Computed values

KMoAsCl2 (P-6m2, hexagonal) was studied in PET-OMat-S (machine-learned potential), where its volume equals 27 Å³/atom. LaLuAl2O6 (R32, rhombohedral) (+3% biaxial strain parallel to (0001)) was studied in PBE0@PBE, where its calculated smallest direct gap equals 7.106 eV. WSiAs (P4/nmm, tetragonal) was studied in DFT-PBEsol, where its lowest optical phonon at the zone centre (negative if imaginary) equals 115.0 cm⁻¹. K2MnFeF6 (Immm, orthorhombic) (start: r²SCAN) was studied in spin-polarised G₀W₀@r2SCAN (with PBE+U's spin-orbit coupling added), where its band gap by G0W0 from r2SCAN with spin-orbit coupling equals 4.33 eV, its splitting of the conduction edge between the spins by G0W0 from r2SCAN with spin-orbit coupling equals 0.07 eV and its margin from the conduction edge up to the lowest empty d level by G0W0 from r2SCAN with spin-orbit coupling equals 0.82 eV. Within HSE06@PBE, AlGa2P2As (I-4m2) is found to have a calculated band gap of 2.1 eV. Within r2SCAN+U, manganese trichloride (C2/c, monoclinic) is found to have a density of 3.00 g/cm³, an energy above competing phases of 79 meV/atom and a states at Fermi level of 0.07 per eV per atom. Within DFT-r2SCAN, lithium calcium germanate (I-42m, tetragonal) (+4.5% biaxial strain parallel to (001)) is found to have a volume of 11 Å³/atom. As measured, unstrained Li2CaGeO4 (I-42m) has a volume of 10.89 Å³/atom (diffraction). Zr5Sn3Si (P63/mcm, hexagonal) was studied in DFT-PBEsol, where its mean linear thermal expansion at 300 K in the full quasi-harmonic approximation by PBEsol equals 8.8 10⁻⁶/K and its share of the other modes' expansion at 300 K that stiffening modes cancel, by PBEsol equals 0.0 %. Within DFT-r2SCAN, RbMnO2 (Pnma, orthorhombic) is found to have a density of 4.09 g/cm³, a cohesive energy of 4.26 eV/atom and a states at Fermi level of 0.08 per eV per atom. Within DFT-r2SCAN, iron tetraphosphide (C2221, orthorhombic) is found to have a net moment of 0.0 μB/atom. Within rev-vdW-DF2, K2HfI6 (R-3, rhombohedral) is found to have an energy of formation of -1.2 eV/atom. LiCl2 (P42/mnm) was studied in r2SCAN+rVV10, where its energy of formation equals -1.1 eV/atom. The (100) surface of monoclinic InGaO3 (C2/m) (6.3 Å film) was studied in HSE06@PBE, where its surface electron affinity equals 4.4 eV. Within r2SCAN+U, Ba4Co3O7 (I-43m) is found to have a volume of 17 Å³/atom. NbO (Fm-3m) was studied in DFT-r2SCAN, where its volume equals 11 Å³/atom. When NbO (Pm-3m) is measured, the volume is 12.44 Å³/atom (diffraction). Within r2SCAN+rVV10, Li3B4 (R-3m) is found to have a volume of 9 Å³/atom. Cs2MgPb4 (Imm2, orthorhombic) was studied in DFT-PBE, where its calculated least direct gap equals 0.95 eV. SnPb3Te4 (Pm-3m, cubic) was studied in DFT-r2SCAN, where its calculated band gap equals 0.2 eV. Within DFT-r2SCAN, NpRhIrGaSi (P4/nmm, tetragonal) is found to have an energy of formation of -0.9 eV/atom. table salt (Fm-3m, cubic) (keeping the NaBr lattice) was studied in GW (G₀W₀@LDA), where its calculated band gap equals 7.5 eV. As measured, unstrained NaCl (cubic, Fm-3m) has a band gap of 8.8 eV. Within PBE0@PBE, ordered Zr0.5Hf0.5O2 (I41/a, tetragonal) is found to have a calculated smallest direct gap of 6.987 eV. Within DFT (LDA), InAuO (P4/mmm, tetragonal) is found to have a volume of 17 Å³/atom. Within DFT-r2SCAN, FeTc3O12 (R-3c, rhombohedral) is found to have a density of 3.11 g/cm³, an energy above competing phases of -31 meV/atom and a cohesive energy of 5.06 eV/atom. Within r2SCAN+rVV10, Hg4H2ClF2 (P-1, triclinic) is found to have a density of 8.32 g/cm³, a cohesive energy of 2.03 eV/atom and a states at Fermi level of 0.08 per eV per atom. half-Heusler titanium cobalt antimonide (under 8 GPa) was studied in AM05 (remark: doubtful: the differences between the cells may be largely numerical noise or rounding), where its lowest optical phonon at the zone centre (negative if imaginary) equals 264.9 cm⁻¹. Within DFT-r2SCAN, Cu2PbGeS4 (I-4) (+2.4% biaxial strain in the (001) plane) is found to have a lattice constant a of 5.667 Å, a lattice constant c of 10.97 Å, a density of 5.044 g/cm³, a mean distance to the nearest neighbour of 2.362 Å, a shortest distance from Cu to its first shell of neighbours of 2.312 Å and a longest distance from Cu to its first shell of neighbours of 2.403 Å. ScCoSi2 (Cmcm) was studied in r2SCAN+rVV10, where its density equals 4.53 g/cm³, its energy above competing phases equals 59 meV/atom, its cohesive energy equals 5.38 eV/atom and its states at Fermi level equals 0.45 per eV per atom. RhAsO4 (I41md, tetragonal) was studied in G₀W₀@r2SCAN, where its least direct gap by G0W0 from r2SCAN equals 1.46 eV and its excess of the least direct gap over the band gap by G0W0 from r2SCAN equals 0.28 eV. Cd_Zn in ordered Cd0.25Zn0.75Se (P-43m, cubic) was studied in the study of a defect (r2SCAN, against HSE06's band edges), where its defect's formation energy in mid-gap, under the growth that favours it equals 0.04 eV. CaMg2Ga2N4 (Cm, monoclinic) was studied in DFT-r2SCAN, where its electronic permittivity equals 5.44, its lowest optical vibration at Γ equals 111 cm⁻¹, its highest vibration at Γ, with the longitudinal shift equals 760 cm⁻¹ and its mean frequency of the polar vibrations equals 170 cm⁻¹. cubic perovskite cesium calcium fluoride was studied in revPBE, where its volume equals 20 Å³/atom. lithium iron silicate (P21, monoclinic) was studied in DFT-HSE06, where its largest atomic moment equals 3.30 μB, its magnetisation equals 0.00 T and its lead of parallel spins over the best other order equals -18 meV per magnetic atom.